Simulation summary

MACE-MPA-0 (machine-learned potential) run on TaTe4 (space group P4/mcc) finished: volume = 29.8 Å³ per atom; vs experiment: TaTe4 (P4cc): volume 28.89 Å³/atom (diffraction)
r2SCAN+rVV10 with HSE06 band edges run on cubic ZnSe(110) on tetragonal ZnGeP2(101) finished: valence-band offset (film minus the substrate) = -0.45 eV, conduction-band offset (film minus the substrate) = 0.03 eV
r2SCAN run on HgGeBiSb (space group P-4), 2 + 2 superlattice finished: density = 7.546 g/cc, mean nearest-neighbour (NN) spacing = 2.743 Å, a-axis length = 6.484 Å, cell parameter along the c axis = 12.64 Å, average distance from Sb to its 4 nearest neighbors = 2.748 Å, average distance from Bi to its 4 nearest neighbors = 2.834 Å
HSE06 + SOC run on Mo3Al8 (space group C2/m), holes finished: thermoelectric power (TEP) at 300 K with doping of 1e+18 per cubic centimetre = 167 μV/K, thermoelectric power (TEP) at 300 K with doping of 1e+19 per cubic centimetre = 344 μV/K, thermoelectric power (TEP) at 300 K with doping of 1e+20 per cubic centimetre = 170 μV/K, thermoelectric power (TEP) at 300 K with doping of 1e+21 per cubic centimetre = 63 μV/K
r2SCAN+U run on AgNiF3 (space group Cmcm) finished: volume = 12.1 Å³ per atom
HSE06 run on Rb2MnSc2Se6 (space group C2/m) finished: calculated bandgap = 0.56 eV
r2SCAN run on beta′-AuZn, (111)-oriented surface, terminated by half a plane of Au, with Zn beneath finished: azimuthally averaged tensile surface stress = 1.3 N/m
r2SCAN+rVV10 run on PtPdNi4 (space group F-43m) finished: average DOS within approximately ±0.4 eV of the Fermi level = 1.336 states/eV per atom, spin polarisation near the Fermi level = -75.34 %, largest atomic spin magnetic moment = 0.792 μ_B
r2SCAN run on Hf3Mn2Pt (space group P4/mmm) finished: minimum Hf–Mn interatomic distance = 2.68 Å, minimum Hf–Pt interatomic distance = 2.85 Å
r2SCAN+rVV10 run on C19H15N3OS (space group P21) finished: E_hull = 248 meV atom⁻¹, cohesive energy per atom = 5.17 eV/atom, density = 1.40 g/cc
mTASK run on Ce2PdIn8 (space group P4/mmm), +3% uniaxial strain along [100] finished: average DOS within approximately ±0.4 eV of the Fermi level = 0.602 states/eV per atom, spin polarisation near the Fermi level = 36.96 %, largest atomic spin magnetic moment = 0.910 μ_B
r2SCAN run on BaPdAuGe2 (space group P4/nmm) finished: ε′(633 nm) = -7.6, Im(ε) at 633 nm = 14